Computed values

r2SCAN predicts that Al₂La₆GeS₁₄ (P3, #143) has a bulk-to-shear modulus ratio of 1.96, a longitudinal wave speed cL of 4.89 km s⁻¹, a transverse sound velocity of 2.69 km s⁻¹, an average speed of sound of 3.00 km s⁻¹, a Debye temperature θD of 311 K and a lower limit of lattice thermal conductivity of 0.69 W/m·K.
r2SCAN predicts that GaCuSc (P6₃/mmc, #194) has a formation energy of -0.54 eV per atom.
a dielectric-dependent hybrid with spin–orbit coupling gives La0.5Y0.5Al0.5In0.5O3/SrHfO3 on NdScO3(001) a valence-band offset (La₀.₅Y₀.₅Al₀.₅In₀.₅O₃ minus SrHfO₃) of 0.352 eV, a calculated bandgap of La₀.₅Y₀.₅Al₀.₅In₀.₅O₃ of 5.969 eV and a calculated bandgap of SrHfO₃ of 6.321 eV.
LDA predicts that HfCa₂S₄ (I4/mmm, #139) has a lowest zone-center optical phonon frequency (negative if imaginary) of -109.3 cm⁻¹.
r2SCAN predicts that Sr2HoSbO6 (P21/c) has a lattice contribution to the thermal conductivity at room temperature, maximized over direction (Boltzmann equation, r2SCAN functional) of 3.72 W/m·K.
r2SCAN predicts that Pb3Zr2TiO9 (Cm) has a bulk-to-shear modulus ratio of 2.49, a longitudinal wave speed cL of 4.89 km s⁻¹, a transverse sound velocity of 2.50 km s⁻¹, an average speed of sound of 2.80 km s⁻¹, a Debye temperature θD of 345 K and a lower limit of lattice thermal conductivity of 0.94 W/m·K.
r2SCAN+rVV10 predicts that I4/mmm Ba3In2O6(001) on Fm-3m ZrO2(111) has an ideal work of separation of 0.93 J/m^2, a shortest interatomic distance across the interface of 2.14 Å and an interface dipole of -2.92 eV.
r2SCAN predicts that Zn₃IrSr₂ (Fmmm, #69) has a wavelength of the dip in R(λ) of 580 nm and a reflectance at the dip minimum of 44 %.
HSE06 with spin-orbit coupling where it matters, averaged at 300 K, over all directions predicts that chalcopyrite SnMgAs₂ has a HSE06 mean hole effective mass mh* of 0.51 m_0.
r2SCAN+rVV10 predicts that Pt(111)/La₂SiO₅(100) (X1 oxyorthosilicate structure) has a separation between the metal and substrate slabs of 2.27 Å.
r2SCAN+rVV10 gives PtV2Se6 (C2/m) a layer exfoliation energy of 25.1 meV Å⁻², an exfoliation energy E_exf of 83 meV per atom, a monolayer density of states at the Fermi level of 0.19 per eV per atom, a VB–CB overlap (monolayer) of 0.57 eV and a work function W of the 2D sheet of 5.17 eV.
r2SCAN with spin–orbit coupling predicts that Ti₄Pb₂O₉F₂ (C2/m, #12) has a r2SCAN band gap with spin-orbit coupling of 2.72 eV. Measurements on it find an optical gap of 3.0 eV (at an unstated temperature, by diffuse reflectance spectroscopy).
r2SCAN+rVV10 gives In₂PdIr (P4/mmm, #123) a volume per atom of 16.9 Å³/atom.
HSE06 gives C2H12FeN10O6 (P-1) a calculated spin-resolved band gap (one channel) of 2.98 eV.
r2SCAN gives Al₃Zr₂ (P4/m, #83) a ħω_p (intraband, unscreened) of 3.42 eV, a lowest principal unscreened plasma frequency of 3.13 eV, a ħω of the lowest plasmon of 16.38 eV, a solar absorptance at zero transmittance of 44 %, a daylight transmission at 10 nm thickness of 25 % and a spectral width of the hyperbolic regime of 0.00 eV.
r2SCAN predicts that SnPtRhTi (I-4m2, #119) has a mean net atomic charge of Ti from Bader analysis of 1.46 e, a mean net atomic charge of Rh from Bader analysis of -0.73 e, a mean net atomic charge of Pt from Bader analysis of -1.18 e and a mean net atomic charge of Sn from Bader analysis of 0.44 e.